Calculated properties

| crystal | symmetry | system | observed | theory | remark | result |
|---|---|---|---|---|---|---|
| YAG garnet | - | native Al interstitial | - | r²SCAN with HSE06 band edges | further charges may be stable | ZPL for capture of a valence-band hole (initial charge state +2) 5.07 eV; relaxation energy E_rel (hole capture, initial charge +2) 2.14 eV; mean energy of the phonons coupled to hole capture by a centre of charge +2 57 meV; lower bound on the HR factor for hole capture at charge +2 37.8; classical barrier for nonradiative hole capture in charge state +2 1.00 eV; PL band maximum ħω_max for radiative capture of a VBM hole in charge state +2 2.93 eV |
| NiFeAl2S5 | C2 | - | - | r²SCAN+rVV10 | - | maximum magnetic moment on an individual atom 3.39 Bohr magnetons; μ0M 0.00 T; lowest energy among non-FM spin configurations, referenced to FM -59 meV per magnetic atom |
| cubic ThGe(100) on cubic ThSe(100) | - | - | - | r²SCAN+rVV10 | - | work of separation W_sep 2.04 J m⁻²; closest atomic contact across the interface 3.01 angstrom; work function difference (ThGe minus ThSe) 1.07 eV |
| Pd2CuGa | I4/mmm | - | - | r2SCAN meta-GGA | - | average imaginary part of the interband relative permittivity (800–2500 nm) 12 |
| Hf2TiNi3PdAs4 | Pm | - | - | r2SCAN meta-GGA | - | number of 4d electrons per palladium atom in filled states 9.1; occupied Pd 4d band center relative to the Fermi level -4.16 eV; number of 4s electrons per arsenic atom in filled states 1.6; occupied As 4s band center relative to the Fermi level -12.27 eV; number of 4p electrons per arsenic atom in filled states 3.8; occupied As 4p band center relative to the Fermi level -4.48 eV |
| monoclinic ScTaO4(110) on cubic Lu2O3(110) | - | - | - | r²SCAN+rVV10 | - | work of separation W_sep 2.82 J m⁻²; closest atomic contact across the interface 1.98 angstrom; interfacial dipole energy 1.74 eV |
| Mg6ZnAl | P4/mmm | - | - | PET-OMAD-S (machine-learned potential) | - | lowest zone-center optical phonon frequency (negative if imaginary) 90.51 cm⁻¹ |
| Pb2MgZnS4 | Pmmm | - | - | r2SCAN meta-GGA | - | average volume per atom 22.4 Å³/atom |
| orthorhombic LaInO3(110) on rhombohedral CaPdF6(01-12) | - | - | - | r²SCAN+rVV10 | - | work of separation W_sep 0.906 J m⁻²; closest atomic contact across the interface 2.25 angstrom; interfacial dipole energy -0.320 eV |
| Fr2TlZrOF5 | I4mm | - | - | r²SCAN + spin-orbit coupling | - | magnitude of the valence-band spin splitting 1 meV; conduction-band spin splitting 50 meV |
| C54 TiSi2 | Fddd | - | resistivity = 16.9 μΩ cm (295 K) | phonons alone in r²SCAN, at 300 K | - | electron mean free path λ at 300 K (r2SCAN, with any SOC correction) 12.2 nm; electron-phonon resistivity ρe-ph at T = 300 K 11.13 μΩ cm |
| ditellurium pentoxide | P21 | - | - | r2SCAN meta-GGA | - | number of 5s electrons per tellurium atom in filled states 1.1; mean energy of the filled tellurium 5s states measured from the valence band edge -8.78 eV; number of 5p electrons per tellurium atom in filled states 1.5; mean energy of the filled tellurium 5p states measured from the valence band edge -5.05 eV; number of 2p electrons per oxygen atom in filled states 5.0; mean energy of the filled oxygen 2p states measured from the valence band edge -2.69 eV |
| HgPbP14 | Pnma | Se atom occupying a P lattice site, 8d site (0.14, 0.05, 0.14) | - | DD-RSH-CAM | further charges may be stable | E(+/-) - E_VBM 1.57 eV; E_CBM - E(+/-) 0.53 eV |
| Ru3Ir2Ni | P3m1 | (11-20) surface plane, d_slab = 6.7 Å | - | r2SCAN meta-GGA | - | surface energy per unit area 3.26 J m⁻² |
| rock-salt cobalt(II) oxide | - | geometry optimized at the r²SCAN+U level | refractive index = 2.3 (at 589 nm) | r²SCAN+U with independent particles and G0W0's gap, at 589 nm | - | refractive index n 2.47; double refraction 0.0551 |
| SrYb4Si5O17 | P21/m | - | - | r2SCAN meta-GGA | - | minimum Si–O interatomic distance 1.61 angstrom; minimum Yb–O interatomic distance 2.18 angstrom; minimum Sr–O interatomic distance 2.52 angstrom |
| AgIrO4 | P-1 | - | - | HSE06 hybrid DFT | - | calculated bandgap 0.50 eV |
| Mg2Cd2S3Se | P3m1 | In substituting for Cd (next to 1 S and 3 Se), 1 in 8 | - | r²SCAN+D3(BJ) | doubtful: the moment doesn't fit the electron count, so bands are partly filled on this k-mesh | calculated widest DOS gap near the Fermi level EF 1.511 eV; calculated E_gap (HOMO-LUMO) 0.000 eV |
| C6H10Cl2N4 | P21/c | - | - | HSE06 hybrid DFT | - | calculated bandgap 1.77 eV |
| FeGeAsO | P4/nmm | - | - | r²SCAN+rVV10 | - | Bader volume averaged over Fe sites 13.8 Å3; Bader volume averaged over Ge sites 19.0 Å3; Bader volume averaged over As sites 27.4 Å3; Bader volume averaged over O sites 15.2 Å3 |
| TaTe2 | Pnma | - | - | r²SCAN+rVV10 | - | λ_dip (reflectance) 520 nm; reflectance R(λ_dip) 32 % |
| Ti3NbC2P2 | P3m1 | - | - | r2SCAN meta-GGA | - | average imaginary part of the interband relative permittivity (800–2500 nm) 30 |
| Mg2SiS4 | I-42m | - | - | r2SCAN meta-GGA | - | band gap pressure coefficient -28.8 meV/GPa; calculated band gap volume deformation potential 1.13 eV; hydrostatic bulk modulus 39.0 GPa |
| MnIrPt2 | P4/mmm | - | - | r2SCAN meta-GGA | not the ground state | elastic constant C13 187.8 GPa; elastic constant C33 377.1 GPa; elastic constant C44 150.1 GPa; highest spin moment of any atom 3.930 Bohr magnetons; orbital part of the moment on the most strongly magnetic element 0.055 Bohr magnetons; ν_VRH 0.286 |